First-principles data

crystal, symmetry, method, result, measured
monoclinic Ga3SbSeS2, "Cm, monoclinic", r²SCAN+rVV10, shear modulus 28 GPa; Young's modulus 72 GPa, -
CsSnCl3, I4/mcm, PBEsol, mean atomic volume 33.1 Å³/atom, CsSnCl3 (Pm-3m): volume 33.35 Å³/atom (diffraction)